[DFT-r2SCAN] Ca1 Ga1 Ge1 N1 Sr1 (P2₁/m, #11): magnitude of the N quadrupole coupling constant = 1.10 MHz, frequency of the uppermost N NQR line = 1.07 MHz
[r2SCAN+U] Na3 O8 Sc3 V1 (R3̄m, #166): 300 K effective density of valence-band states N_V = 1.4e+21 cm⁻³, separation of the two highest valence bands in the VBM spin channel = 1.56 eV, absolute energy difference between the majority- and minority-spin VBMs = 1.62 eV
[DFT-r2SCAN] Ba2Pd6SnSb (C2/m): D(E_F) = 0.42 per eV per atom
[DFT-r2SCAN] silver hexafluorosilicate (C2/m, #12): m_e* = 0.56 m_e
[DFT-PBEsol] Ge1 Mo2 Si3 V4 Zr2 (C2, #5), at the lattice parameters of Zr₂Ta₄Mo₂Si₃Ge: D(E) averaged from about 0.4 eV below to about 0.4 eV above E_F = 1.015 states/eV per atom
[DFT-r2SCAN] Fe1 Ga3 Sc8 (P6₃mc, #186): mean Bader basin volume V_Bader of Sc = 13.4 Å3, mean Bader basin volume V_Bader of Fe = 32.4 Å3, mean Bader basin volume V_Bader of Ga = 34.1 Å3
[r2SCAN+rVV10 with HSE06 band edges] 1L TiS₃/Os(0001) (remark: the sheet didn't stay whole; this method failed a lab check: a barrier's change between two contacts, against spectra): E_c − E_F at the interface = 0.076 eV, E_F − E_v at the interface = 1.039 eV
[r2SCAN+U] La7Cu16ZrO32 (P1): formation enthalpy = -1.89 eV per atom
[HSE06+D3] C₇H₅NO₅ (P1̄, #2) (remark: doubtful: two programs disagree under rVV10): unit-cell parameter a = 5.087 Å; vs experiment: a = 5.125, b = 8.776, c = 9.267 Å (single crystal, 120 K, single-crystal diffraction, on the paper's own axes)
[r2SCAN+rVV10] N1 S3 Sn1 (R3̄, #148): unit-cell parameter a = 5.657 Å, unit cell dimension c = 21.63 Å, density = 3.805 g/cm^3, mean nearest-neighbour (NN) spacing = 1.898 Å, shortest bond length from N to its first coordination sphere = 1.694 Å, d_max from N to its first coordination shell = 1.694 Å
[DFT-HSE06] amorphous In2O3, interstitial Ni, mean over sites (remark: this method missed its lab check; a learned potential made the glass; only 2 of 6 sites gave a value): +1 → +2 charge transition level above the valence band top, atoms fixed in the relaxed structure of charge state +1 = 1.32 eV, vertical charge transition level below the CBM, charge +1 to +2 = 0.83 eV
[DFT-HSE06] Ga5Al3P8 (Amm2), -1% uniaxial strain along [001]: calculated band gap = 2.20 eV